Q: What does r2SCAN with HSE06 band edges give for the Vac(P) defect in CaP in P-62m (site 4h at 1/3 2/3 0.2, in the growth that favours it most) (remark: further charges may be stable)?
A: The formation energy with the Fermi level at midgap is 0.79 eV.

Task: estimate the r2SCAN result for TbCuW2O8 in P-1.
Answer: atomic volume 12 Å3/atom
When TbCuW2O8 (P-1) is measured, the volume is 12.75 Å³/atom (diffraction).

Q: What does GW (G₀W₀@PBEsol) give for Na2BrI in P4/mmm?
A: The calculated E_g^dir is 6.064 eV.

Q: What does r2SCAN give for TiP4O12 in C2/c?
A: The energy above hull (E_hull) is 23 meV/atom, the E_coh is 5.51 eV per atom and the ρ_calc is 2.82 g/cm^3.

Task: estimate the r2SCAN+rVV10 result for Sn3S2Se4 in P-3m1.
Answer: min. optical phonon freq. at Γ (imag. as negative) 18.44 1/cm

Q: What does r2SCAN give for Lu3CdN in Pm-3m?
A: The Lu-5d N(E_F) per eV per Lu atom is 0.22, the Lu-4f N(E_F) per eV per Lu atom is 0.00, the Cd-4d N(E_F) per eV per Cd atom is 0.011 and the N-2p N(E_F) per eV per N atom is 0.005.

Task: estimate the r2SCAN result for Sr3MgGa in Cmcm.
Answer: unsigned quadrupole coupling constant (QCC) of Ga 4.74 MHz and highest Ga NQR frequency 2.40 MHz

Q: What does HISS give for NbW4Mo in C2/m?
A: The N(E) within ~0.2 eV of E_F is 0.273 states/eV per atom.

Task: estimate the r2SCAN result for Sr2Mg2Ni15 in R-3m.
Answer: average partial charge on strontium by Bader partitioning 1.29 e, average partial charge on magnesium by Bader partitioning 1.56 e and average partial charge on nickel by Bader partitioning -0.38 e

Q: What does r2SCAN+U give for LiTlNpCl6 in P-31c?
A: The V_zz(Cl) is 4.68 ×10²¹ V/m², the chlorine electric field gradient (EFG) asymmetry parameter is 0.78, the unsigned quadrupole coupling constant (QCC) of Cl is 9.24 MHz and the highest Cl NQR frequency is 5.07 MHz.

Task: estimate the r2SCAN result for GeSb4STe6 in P-3m1 (remark: doubtful: it includes the strain energy of another functional's geometry).
Answer: heat of formation -0.1 eV per atom

Q: What does HSE06 + SOC give for Y3Pd2Si3 in Cmcm?
A: The ratio of a-axis electrical conductivity to relaxation time at 300 K without doping is 210 ×10¹⁸ per Ω m s, the ratio of a-axis electrical conductivity to relaxation time at 600 K without doping is 210 ×10¹⁸ per Ω m s, the ratio of a-axis electrical conductivity to relaxation time at 900 K without doping is 210 ×10¹⁸ per Ω m s, the intrinsic b-axis conductivity per unit relaxation time (σ_b/τ) at T = 300 K is 200 ×10¹⁸ per Ω m s, the intrinsic b-axis conductivity per unit relaxation time (σ_b/τ) at T = 600 K is 200 ×10¹⁸ per Ω m s and the intrinsic b-axis conductivity per unit relaxation time (σ_b/τ) at T = 900 K is 200 ×10¹⁸ per Ω m s.

Task: estimate the r2SCAN+rVV10 result for CoNi in P4/nmm.
Answer: N(E) within ~0.4 eV of E_F 0.954 states/eV per atom, spin polarization around the Fermi energy -72.87 % and max. atomic spin moment m_s 1.914 Bohr magnetons
Experiment gives CoNi (Fm-3m) an ordered moment of 1.8 μB (for Co, neutron diffraction).

Q: What does r2SCAN give for the (111) Zr4O5N2 surface in Cc?
A: The E_surf is 1.2 J m⁻².

Q: What does r2SCAN and r2SCAN+rVV10 give for LaSiTe3 in P21/c?
A: The high-frequency dielectric constant is 9.36, the vibrational part of the static dielectric constant is 6.04, the refractive index n is 3.06, the n_max − n_min is 0.055, the below-gap reflectance is 0.257 and the α_el is 28.2 Å³ per formula unit.

Task: estimate the r2SCAN result for ScInN2 in C2/m.
Answer: atomic volume 12 Å3/atom

Q: What does r2SCAN give for Y5Tl4In in P4/mmm?
A: The d_NN(Y–In) is 3.26 Å and the d_NN(Y–Tl) is 3.27 Å.

Q: What does r2SCAN give for HfTeO5 in C2/c?
A: The 1D u_rms(Hf) at 298 K is 0.055 Å, the 1D u_rms(Te) at 298 K is 0.046 Å and the 1D u_rms(O) at 298 K is 0.084 Å.

Q: What does r2SCAN give for Tb3NiSi2 in Pnma (remark: metallic, and in good metals electrons carry most of the heat)?
A: The Pugh's ductility index (B/G) is 1.69, the longitudinal wave velocity is 4.46 km/s, the transverse sound velocity is 2.57 km/s, the mean sound velocity v_m is 2.85 km/s, the Debye temperature is 303 K and the minimum phonon thermal conductivity is 0.68 W/m·K.

Q: What does r2SCAN give for Pd4AuCuSn2 in Pmmm (-4.5% biaxial strain in the (001) plane, other dimensions held)?
A: The average nearest-neighbor distance is 2.687 Å, the minimum first-shell distance around Sn is 2.689 Å and the first-shell Sn bond distance (max.) is 2.874 Å.

Q: What does r2SCAN+rVV10 shifted to the HSE06 gap give for TlPaS3 in R-3?
A: The calculated absorption threshold measured from the band-gap energy is 0.28 eV, the E_onset (direct absorption, α = 10/μm) is 2.70 eV, the direct-transition absorption coefficient α(589 nm) is 0.15 per μm and the ideal solar cell efficiency for a 0.5 μm thick absorber with direct absorption only is 16.6 %.

Task: estimate the r2SCAN result for Ba4Ta2WO12 in R3m.
Answer: Pugh's ductility index (B/G) 1.87, longitudinal wave velocity 5.12 km/s, transverse sound velocity 2.86 km/s, mean sound velocity v_m 3.19 km/s, Debye temperature 391 K and minimum phonon thermal conductivity 1.0 W/m·K

Q: What does r2SCAN give for the (001) Sr2ZnRuO6 surface in C2/m (top layer half a layer of Zn, then O)?
A: The E_surf is 1.1 J m⁻².

Task: estimate the HSE06 result for the La(Hf) defect in HfZrO4 in Pc (an ordered alloy) (remark: the host may rearrange around La_Hf(+2); another spin is within 0.1 eV).
Answer: net magnetic moment of the defect with charge +2 3 Bohr magnetons

Task: estimate the HSE06 result for ZrHf2Mo in P4/mmm.
Answer: min. optical phonon freq. at Γ (imag. as negative) 58.44 1/cm

Q: What does LDA give for a neutral Hg vacancy in Hg2NbF6 in P-31m (27-atom cell)?
A: The N(E) within ~0.4 eV of E_F is 0.064 states/eV per atom.

Q: What does r2SCAN+rVV10 give for Rb2NaLuCl6 in Fm-3m?
A: The average partial charge on rubidium by Bader partitioning is 0.90 e, the average partial charge on sodium by Bader partitioning is 0.88 e, the average partial charge on lutetium by Bader partitioning is 2.12 e and the average partial charge on chlorine by Bader partitioning is -0.80 e.

Task: estimate the r2SCAN result for LaPd2InGa2 in P-3m1.
Answer: atomic volume 20 Å3/atom

Q: What does HSE06 give for the AlAs (110) [F-43m]/CdS (110) [F-43m] interface?
A: The valence band offset ΔE_v (positive if lower in CdS) is 0.97 eV.

Q: What does PBEsol give for rock-salt PuSb (+1.5% biaxial strain in the (001) plane)?
A: The net spin moment is 2.5 μB per atom.
Experimentally, unstrained PuSb (Fm-3m) has a saturation moment per atom of 0.34 μB (single crystal, 5 K, SQUID magnetization).

Task: estimate the r2SCAN+rVV10 result for Ru (10-10) [P63/mmc] grown on PbClF (001) [P4/nmm] (remark: this method failed a lab check: work of separation).
Answer: ideal work of separation 0.975 J m⁻²

Q: What does r2SCAN+rVV10 give for Rb2PbPuBr8 in P2/m?
A: The conduction-band effective mass is 26.00 mₑ.